| compound | space group | system | theory | remark | result | expt. |
|---|---|---|---|---|---|---|
| BaPtSb | P-6m2 | - | r²SCAN+rVV10 | metallic, and in good metals electrons carry most of the heat | electronic thermal conductivity at 300 K from the Wiedemann–Franz law (r2SCAN) 17 W/mK; ratio of bulk to shear moduli (K/G) 2.66; longitudinal acoustic velocity 3.43 km/s; transverse speed of sound 1.72 km/s; Debye-averaged speed of sound 1.92 km/s; Debye characteristic temperature 186 K; glass limit of κ_lat 0.40 W/mK | Debye temperature = 186 K (single crystal, calorimetric, low-temperature specific heat) |
| tetragonal RuZn4Cd2 | #139 | - | PET-OMat-S (machine-learned potential) | - | E_f -0.01 eV atom⁻¹ | - |
| hexagonal CeYH2Cl4 | #187 | - | r²SCAN+rVV10 | - | electric field gradient (EFG) Vzz at yttrium nuclei 6.52 ×10²¹ V/m²; asymmetry parameter of the electric field gradient at Y 0.03 | - |
| tetragonal La2Cu4Ga3Al | #115 | - | DFT-r2SCAN | metallic, and in good metals electrons carry most of the heat | ratio of bulk to shear moduli (K/G) 2.33; longitudinal acoustic velocity 4.58 km/s; transverse speed of sound 2.39 km/s; Debye-averaged speed of sound 2.68 km/s; Debye characteristic temperature 302 K; glass limit of κ_lat 0.75 W/mK | - |
| orthorhombic YCu3Te3 | #58 | - | r²SCAN shifted to the HSE06 gap | - | n∞ 3.30; high-frequency dielectric constant ε∞ 10.9; real refractive index (589 nm) 3.94; static electronic birefringence 0.190; Δn at 589 nm 0.126; direct absorption edge (α = 1 μm⁻¹) 1.34 eV | - |
| P-3m1 MgI2(0001)/Immm Rb2PtS2(001), fit 3 | - | - | r²SCAN+rVV10 | - | work of separation per unit area 0.217 J m-2; minimum interfacial distance 3.64 Å; interfacial dipole shift 0.878 eV | - |
| tetragonal ZrTiAuIn | #99 | - | DFT-r2SCAN | - | Zr 4d partial density of states at the Fermi level per eV per Zr atom 1.23; Ti 3d partial density of states at the Fermi level per eV per Ti atom 1.15; Au 5d partial density of states at the Fermi level per eV per Au atom 0.13; In 5s partial density of states at the Fermi level per eV per In atom 0.021; In 5p partial density of states at the Fermi level per eV per In atom 0.19 | - |
| amorphous Al0.51Hf0.26Y0.23O1.63 | - | - | r²SCAN+rVV10 | a learned potential made the glass | dens. 5.51 g/cm³ | - |
| monoclinic SrP3 | #12 | migration of the Sr vacancy, path: the easiest | r²SCAN on a learned potential's paths | - | Em 0.92 eV | - |
| Cu3V2O8 | P-1 | Hf substituting for V, 1 in 4 | DFT-PBEsol | doubtful: two programs disagree under PBEsol | spin polarization near the Fermi level -22.16 %; total spin magnetic moment of the cell 3.029 Bohr magnetons | - |
| tetragonal Y5Pd4Al | #123 | - | DFT-r2SCAN | - | interband part of Im ε(ω) at a photon energy of 3 eV 6.4; interband part of Im ε(ω) at a photon energy of 5 eV 9.9 | - |
| AgMg2GaSe4 | Pmn21 | temperature: 900, bands: hse06, carriers: holes, doping: 19 | AMSET without the carriers' screening of phonons (r²SCAN's bands fitted to HSE06's, with spin-orbit coupling) | - | p-type Seebeck coefficient S (10¹⁹ cm⁻³, 900 K, AMSET) 498 μV/K; AMSET power factor S²σ at optimal hole doping at 900 K 2.7 μW/(cm K²); p-type PF_max (AMSET, best axis, 900 K) 3.0 μW/(cm K²); AMSET peak σS² along the most favorable axis divided by σS² along the least favorable axis at equal p-type doping and 900 K 1.4; maximum p-type thermoelectric figure of merit at 900 K (assumed κL) 0.22 | - |
| tetragonal Ba4In2Te2S5 | #127 | - | r²SCAN+rVV10 | - | magnetic moment 0.00 Bohr magnetons per atom | - |
| Sb3Ta on amorphous HfSiO4 | - | - | DFT-r2SCAN | a learned potential made the glass; this method failed a lab check: effective work function on HfO₂ | gate electrode EWF 4.75 eV | - |
| monoclinic Pb4Cd4Se2Te3S3 | #6 | - | DFT-PBEsol | - | hole effective mass (harmonic mean over directions) 0.461 m₀ | - |
| monoclinic Y2Ti2O7 | #12 | (111) slab, outermost layer O, subsurface O and Y, from the bulk band edges | DFT-r2SCAN | - | E_vac − E_CBM 2.19 eV | - |